Simulation summary

Compound; Space group; System; Method; Remark; Result; experiment
ordered Ta0.25Nb0.75; Fm-3m, cubic; -; PET-OMAD-S (machine-learned potential); -; "average linear CTE at 300 K 8.107 10⁻⁶/K; mean Gruneisen parameter ⟨γ⟩ (300 K) 1.641; isobaric heat capacity C_p at T = 300 K 24.38 J/(mol K); standard entropy at 298.15 K 39.05 J/(mol K)"; -
alpha-cristobalite SiO2; P41212, tetragonal; -; PBEsol; doubtful: the k-mesh, or the interpolation on it, may be too coarse; "average linear CTE at 300 K 29.68 10⁻⁶/K; in-plane (⊥ c) coefficient of linear thermal expansion at 300 K 22.44 10⁻⁶/K; linear thermal expansion coefficient parallel to the c axis at 300 K 44.16 10⁻⁶/K; mean Gruneisen parameter ⟨γ⟩ (300 K) 0.655; isobaric heat capacity C_p at T = 300 K 46.17 J/(mol K); standard entropy at 298.15 K 47.40 J/(mol K)"; "linear thermal expansion coefficient = 12.5 10⁻⁶/K (α-cristobalite, 293 to 373 K), linear thermal expansion coefficient = 52.7 10⁻⁶/K (low cristobalite, along c, 301 to 491 K), heat capacity = 44.2 J/(mol K) (α-cristobalite), standard entropy = 43.4 J/(mol K) (α-cristobalite, 298 K); SiO2 (quartz, P3121): Grüneisen parameter = 0.653 (from expansion, bulk sound velocity and Cp at atmospheric pressure)"
ordered BeTe0.25S0.75; P-43m, cubic; -; PET-OMAD-S (machine-learned potential); -; "average linear CTE at 300 K 6.829 10⁻⁶/K; mean Gruneisen parameter ⟨γ⟩ (300 K) 0.843; isobaric heat capacity C_p at T = 300 K 38.32 J/(mol K); standard entropy at 298.15 K 37.16 J/(mol K)"; -
B2 CoAl; -; -; PBEsol; -; "average linear CTE at 300 K 9.136 10⁻⁶/K; mean Gruneisen parameter ⟨γ⟩ (300 K) 1.666; isobaric heat capacity C_p at T = 300 K 43.90 J/(mol K); standard entropy at 298.15 K 42.22 J/(mol K)"; standard entropy = 54.4 J/(mol K) (cubic, 298 K)
Mo3W; Fm-3m; -; PBEsol; -; "average linear CTE at 300 K 4.823 10⁻⁶/K; mean Gruneisen parameter ⟨γ⟩ (300 K) 1.663; isobaric heat capacity C_p at T = 300 K 95.28 J/(mol K); standard entropy at 298.15 K 118.56 J/(mol K)"; -
ordered Cs0.5K0.5Br; P4/mmm, tetragonal; -; PBEsol; -; "average linear CTE at 300 K 46.23 10⁻⁶/K; mean Gruneisen parameter ⟨γ⟩ (300 K) 1.922; isobaric heat capacity C_p at T = 300 K 53.36 J/(mol K); standard entropy at 298.15 K 112.04 J/(mol K)"; -
Na2O; Fm-3m; -; PBEsol; -; "average linear CTE at 300 K 25.95 10⁻⁶/K; mean Gruneisen parameter ⟨γ⟩ (300 K) 1.451; isobaric heat capacity C_p at T = 300 K 69.15 J/(mol K); standard entropy at 298.15 K 75.09 J/(mol K)"; heat capacity = 70.2 J/(mol K) (298 K), standard entropy = 72.8 J/(mol K) (298 K)
Ag3Pt; Pm-3m; -; PET-OMAD-S (machine-learned potential); -; "average linear CTE at 300 K 15.94 10⁻⁶/K; mean Gruneisen parameter ⟨γ⟩ (300 K) 2.766; isobaric heat capacity C_p at T = 300 K 100.56 J/(mol K); standard entropy at 298.15 K 160.52 J/(mol K)"; -
cubic AlN; F-43m, cubic; -; PET-OMAD-S (machine-learned potential); -; "average linear CTE at 300 K 3.205 10⁻⁶/K; mean Gruneisen parameter ⟨γ⟩ (300 K) 0.766; isobaric heat capacity C_p at T = 300 K 30.90 J/(mol K); standard entropy at 298.15 K 21.14 J/(mol K)"; "AlN (hexagonal, P63mc): linear thermal expansion coefficient = 5.7 10⁻⁶/K, standard entropy = 20.14 J/(mol K) (298 K); AlN (wurtzite, P63mc): heat capacity = 30.6 J/(mol K) (300 K)"
ordered K2Te0.75Se0.25; Pm-3m, cubic; -; PET-OMAD-S (machine-learned potential); -; "average linear CTE at 300 K 26.24 10⁻⁶/K; mean Gruneisen parameter ⟨γ⟩ (300 K) 1.174; isobaric heat capacity C_p at T = 300 K 75.57 J/(mol K); standard entropy at 298.15 K 142.53 J/(mol K)"; -
Cs4H3F; Pm-3m, cubic; -; PBEsol; doubtful; "average linear CTE at 300 K 44.39 10⁻⁶/K; mean Gruneisen parameter ⟨γ⟩ (300 K) 1.494; isobaric heat capacity C_p at T = 300 K 175.60 J/(mol K); standard entropy at 298.15 K 313.04 J/(mol K)"; -
rock-salt CsBr; -; -; PET-OMAD-S (machine-learned potential); -; "average linear CTE at 300 K 39.12 10⁻⁶/K; mean Gruneisen parameter ⟨γ⟩ (300 K) 1.591; isobaric heat capacity C_p at T = 300 K 52.32 J/(mol K); standard entropy at 298.15 K 117.82 J/(mol K)"; "CsBr (CsCl structure, Pm-3m): Grüneisen parameter = 2.026 (300 K); CsBr (CsCl type, Pm-3m): standard entropy = 27.1 cal/(mol K) (298 K); CsBr (Pm-3m): heat capacity = 52.9 J/(mol K) (298 K); CsBr (cubic, Pm-3m): linear thermal expansion coefficient = 47 10⁻⁶/K (273 K)"
Ta; Im-3m; -; PBEsol; -; "average linear CTE at 300 K 6.591 10⁻⁶/K; mean Gruneisen parameter ⟨γ⟩ (300 K) 1.763; isobaric heat capacity C_p at T = 300 K 25.42 J/(mol K); standard entropy at 298.15 K 41.25 J/(mol K)"; linear thermal expansion coefficient = 6.5 10⁻⁶/K (bcc, 293 K), Grüneisen parameter = 1.69 (at normal volume (V/V0 = 1)), heat capacity = 25.7 J/(mol K) (bcc, 293 K), standard entropy = 41.505 J/(mol K) (bcc, 298 K)
rock-salt ZrC; Fm-3m; -; PBEsol; -; "average linear CTE at 300 K 5.448 10⁻⁶/K; mean Gruneisen parameter ⟨γ⟩ (300 K) 1.581; isobaric heat capacity C_p at T = 300 K 37.88 J/(mol K); standard entropy at 298.15 K 32.64 J/(mol K)"; linear thermal expansion coefficient = 6.66 10⁻⁶/K (cubic), heat capacity = 37.8 J/(mol K) (B1), standard entropy = 33.3 J/(mol K) (298 K)
rock-salt NbC; Fm-3m, cubic; at a pressure of 4 GPa; PBEsol; -; "average linear CTE at 300 K 5.200 10⁻⁶/K; mean Gruneisen parameter ⟨γ⟩ (300 K) 1.879; isobaric heat capacity C_p at T = 300 K 37.12 J/(mol K); standard entropy at 298.15 K 34.34 J/(mol K)"; "NbC (Fm-3m) at ambient pressure: heat capacity = 36.8 J/(mol K) (298 K), standard entropy = 35.1 J/(mol K) (298 K); NbC (face-centred cubic, Fm-3m) at ambient pressure: linear thermal expansion coefficient = 6.5 10⁻⁶/K (293 to 1273 K)"
ordered CuI0.75Cl0.25; P-43m, cubic; -; PBEsol; -; "average linear CTE at 300 K 14.37 10⁻⁶/K; mean Gruneisen parameter ⟨γ⟩ (300 K) 1.321; isobaric heat capacity C_p at T = 300 K 49.18 J/(mol K); standard entropy at 298.15 K 87.38 J/(mol K)"; -
ScAlRh2; P4/mmm; -; PET-OMAD-S (machine-learned potential); -; "average linear CTE at 300 K 9.111 10⁻⁶/K; mean Gruneisen parameter ⟨γ⟩ (300 K) 1.744; isobaric heat capacity C_p at T = 300 K 92.64 J/(mol K); standard entropy at 298.15 K 110.88 J/(mol K)"; -
AuCu3-type ScIn3; -; -; PBEsol; -; "average linear CTE at 300 K 18.81 10⁻⁶/K; mean Gruneisen parameter ⟨γ⟩ (300 K) 2.012; isobaric heat capacity C_p at T = 300 K 101.68 J/(mol K); standard entropy at 298.15 K 169.72 J/(mol K)"; -
ordered Cs0.75Rb0.25Cl; Pm-3m, cubic; -; PBEsol; -; "average linear CTE at 300 K 38.14 10⁻⁶/K; mean Gruneisen parameter ⟨γ⟩ (300 K) 1.687; isobaric heat capacity C_p at T = 300 K 52.02 J/(mol K); standard entropy at 298.15 K 103.48 J/(mol K)"; -
B2 MgAg; -; -; PBEsol; -; "average linear CTE at 300 K 20.71 10⁻⁶/K; mean Gruneisen parameter ⟨γ⟩ (300 K) 2.018; isobaric heat capacity C_p at T = 300 K 49.44 J/(mol K); standard entropy at 298.15 K 74.82 J/(mol K)"; linear thermal expansion coefficient = 21 10⁻⁶/K (293 K), heat capacity = 48.8 J/(mol K) (290 to 373 K)
ZnTe; F-43m, cubic; -; PBEsol; -; "average linear CTE at 300 K 7.841 10⁻⁶/K; mean Gruneisen parameter ⟨γ⟩ (300 K) 0.835; isobaric heat capacity C_p at T = 300 K 48.36 J/(mol K); standard entropy at 298.15 K 81.96 J/(mol K)"; linear thermal expansion coefficient = 8.3 10⁻⁶/K, Grüneisen parameter = 0.07 (zincblende, low-temperature limit, from thermal expansion), heat capacity = 49.48 J/(mol K) (298 K, from fit to measured heat capacities, calorimetry), standard entropy = 77.8 J/(mol K) (zincblende, 298 K)
Ca4TeSe3; Pm-3m; -; PET-OMAD-S (machine-learned potential); -; "average linear CTE at 300 K 18.44 10⁻⁶/K; mean Gruneisen parameter ⟨γ⟩ (300 K) 1.726; isobaric heat capacity C_p at T = 300 K 196.80 J/(mol K); standard entropy at 298.15 K 297.44 J/(mol K)"; -
NbP2; C2/m, monoclinic; -; PBEsol; -; "average linear CTE at 300 K 5.246 10⁻⁶/K; mean Gruneisen parameter ⟨γ⟩ (300 K) 1.139; isobaric heat capacity C_p at T = 300 K 64.23 J/(mol K); standard entropy at 298.15 K 62.52 J/(mol K)"; -
SrCaW2O8; I-4; -; PET-OMAD-S (machine-learned potential); -; "average linear CTE at 300 K 12.34 10⁻⁶/K; mean Gruneisen parameter ⟨γ⟩ (300 K) 1.183; isobaric heat capacity C_p at T = 300 K 232.9 J/(mol K); standard entropy at 298.15 K 276.7 J/(mol K)"; -